DFT results

r²SCAN+U run on V2MnO5 (P1, triclinic) finished: ρ = 4.70 g/cm3, formation energy with respect to competing phases = 20 meV per atom
PET-OMAD-S+D3(BJ) (machine-learned potential) run on aluminum antimonide finished: atomic volume = 28.2 Å3/atom; vs measured: volume = 28.86 Å³/atom (diffraction)
DFT-PBE run on NbBiSr2O6 (P4/mmm, tetragonal) finished: formation energy from the elements = -2.28 eV atom⁻¹
DFT-PBEsol run on InNa (Fd-3m, cubic), (001) biaxial strain, ε = -1.2% (remark: without LO-TO splitting) finished: ω_max(Γ) = 176 cm⁻¹
G0W0 with spin-orbit coupling run on InKTe2 (I4/mcm, tetragonal) finished: computed electronic band gap = 2.05 eV
DFT-PBEsol run on zinc-blende GaP (F-43m) finished: directional harmonic mean hole mass ⟨1/mh*⟩⁻¹ = 0.206 mₑ; vs measured: hole mass = 0.6 m_e (cubic)
DFT-r2SCAN run on AgMo6Se2S6 (R-3) finished: ρ = 6.08 g/cm3, formation energy with respect to competing phases = 49 meV per atom, cohesive energy = 4.65 eV atom⁻¹, total DOS at the Fermi energy = 0.54 per eV per atom
DFT (LDA) run on HgMgSe2 (P-4m2, tetragonal) finished: single-crystal elastic constant C33 = 62.92 GPa, single-crystal elastic constant C44 = 19.00 GPa, Poisson's ratio (Hill) = 0.387, speed of sound (longitudinal, polycrystalline) = 3.540 km s⁻¹, polycrystalline transverse sound velocity = 1.518 km s⁻¹, Debye temperature from elastic wave velocities = 170.5 K